## orthorhombic CrCuTeO₆ in No. 34
r²SCAN+U results
volume: 10 Å^3/atom

## orthorhombic ordered ZrZnAl₁.₅In₀.₅ in No. 69
DFT (PBEsol) results
volume: 17 Å^3/atom

## CdIn2SnAs4 in I-42m
vdW-DF3-opt2 results
volume: 28 Å^3/atom

## rhombohedral ordered Mg₀.₂Hg₀.₂Zn₀.₆S in No. 160
DFT (PBEsol) results
volume: 21 Å^3/atom

## tetragonal palladium gold silicide (PdAuSi₄) in No. 123
MS-B86bl results
volume: 17 Å^3/atom

## tetragonal barium gold germanide (Ba₂Au₇Ge) in No. 115
r2SCAN meta-GGA results
volume: 24 Å^3/atom

## tetragonal zirconium selenide (Zr₅Se₄) in No. 87, [110] axis strained uniaxially by +1%
DFT (PBEsol) results
volume: 22 Å^3/atom

## cubic copper vanadium sulfide (Cu₃VS₄) in No. 215
DFT-LDA results
volume: 17 Å^3/atom
expt.: volume 19.59 Å³/atom (diffraction)

## tetragonal intermetallic Ti₅NbBi₂ in No. 115
r2SCAN meta-GGA results
volume: 19 Å^3/atom

## orthorhombic intermetallic YZr₂In in No. 63
r2SCAN meta-GGA results
volume: 26 Å^3/atom

## WO3 in P4/nmm
DFT (PBEsol) results
volume: 14 Å^3/atom
expt.: volume 13.83 Å³/atom (diffraction)

## orthorhombic ordered Cd₀.₅Mg₀.₅S₀.₇₅Se₀.₂₅ in No. 25, at 2 GPa
DFT-LDA results
remark: doubtful: the cell isn't fully relaxed
volume: 23 Å^3/atom

## Cr3.75Ta1.25Si3 in I4/mcm, random alloy
r2SCAN meta-GGA results
volume: 13 Å^3/atom

## triclinic C₉H₁₁Cd₂NO₁₃ in No. 2
r²SCAN+rVV10 results
volume: 9 Å^3/atom

## orthorhombic CdB₂C₂ in No. 58
DFT (PBEsol) results
volume: 11 Å^3/atom

## monoclinic rubidium iron chromium sulfide (RbFeCrS₃) in No. 11
r2SCAN meta-GGA results
volume: 22 Å^3/atom

## tetragonal intermetallic PuGa in No. 139
DFT (PBEsol) results
volume: 20 Å^3/atom

## orthorhombic potassium sulfate (K₂SO₄) in No. 62
r2SCAN meta-GGA results
volume: 15 Å^3/atom
expt.: volume 15.50 Å³/atom (diffraction)

## monoclinic Zn₄Au₄MgLiBa₂ in No. 12
PET-OMat-S (machine-learned potential) results
volume: 23 Å^3/atom

## rhombohedral tantalum vanadium nitride (TaV₂N₃) in No. 155
DFT (PBEsol) results
volume: 9 Å^3/atom

## orthorhombic ZrSi₂C₃ in No. 44, -1.2% isotropic strain within the (100) plane
PET-MAD-S 1.6 (machine-learned potential) results
volume: 12 Å^3/atom

## rhombohedral lead magnesium tin telluride (Pb₂MgSnTe₄) in No. 160, -1% isotropic strain within the (112̄0) plane
HSE06 hybrid DFT results
volume: 31 Å^3/atom

## orthorhombic molybdenum trioxide (MoO₃) in No. 62
r2SCAN meta-GGA results
volume: 14 Å^3/atom
expt.: volume 12.69 Å³/atom (diffraction)

## Hf2TaZn6 in P6/mmm
r2SCAN meta-GGA results
volume: 16 Å^3/atom